## tetragonal calcium wolframate (CaWO4) [I41/a]
r2SCAN+rVV10 results
V/N: 12.8 A^3/atom
observed: volume 13.04 Å³/atom (298 K, diffraction)

## tetragonal LiAgInF6 [P42nm]
DFT-HSE06 results
theoretical electronic band gap: 2.64 eV

## rhombohedral HfNi4Al3 [R-3m]
DFT-r2SCAN results
absorption cross section per particle volume (C_abs/V) for a small sphere immersed in water, 400 to 700 nm: 17 μm²/μm³
absorption cross section per particle volume (C_abs/V) for a small sphere immersed in water, 700 to 1350 nm: 7.1 μm²/μm³

## Ca0.75Cr0.25O [Fm-3m], random substitutional alloy
DFT-r2SCAN results
average magnitude of the local Cr spin moment (atomic spheres): 3.06 μ_B

## orthorhombic ordered Sr3.5Ca0.5CoFe3O12 [Amm2]
r2SCAN+U results
Fermi-level density of states: 0.11 per eV per atom

## cubic molybdenum(VI) fluoride [Im-3m]
r2SCAN+rVV10 results
molybdenum 4d occupation number per atom: 2.9
mean energy of the filled molybdenum 4d states measured from the valence band edge: -3.36 eV
fluorine 2p occupation number per atom: 5.4
mean energy of the filled fluorine 2p states measured from the valence band edge: -1.22 eV

## orthorhombic potassium pentachlorooxorhenate(V) (K2ReOCl5) [Pnma]
r2SCAN with spin–orbit coupling results
spin-splitting energy ΔE (VB): 0.00 meV
coefficient α of the SOC-induced valence-band spin splitting: 0.00 eV Å
spin splitting Δ_CB: 0.00 meV
spin-splitting coefficient α for conduction electrons: 0.00 eV Å

## orthorhombic CaCu5Ga2 [Immm]
DFT-r2SCAN results
lightness (L*): 90
a* coordinate in CIELAB color space: 1
CIE b*: 16
CIELAB chroma: 16

## Mo2CoB2 [Immm]
DFT-r2SCAN results
phonon energy at 50% accumulation of the 77 K electrical resistivity: 24 meV

## hexagonal InNb6Te3Se5 [P-6]
DFT-r2SCAN results
occupied Te 5s band center relative to the Fermi level: -12.02 eV
tellurium 5p occupation number per atom: 4.2
occupied Te 5p band center relative to the Fermi level: -3.65 eV
selenium 4p occupation number per atom: 4.4
occupied Se 4p band center relative to the Fermi level: -4.32 eV

## monoclinic TlAgScCl6 [C2]
DFT-HSE06 results
highest Ag on-site moment magnitude within atom-centered spheres: 0.40 μ_B
highest Cl on-site moment magnitude within atom-centered spheres: 0.13 μ_B

## orthorhombic La3Zn3Sn2 [Cmcm]
DFT-r2SCAN results
formation enthalpy: -0.61 eV per atom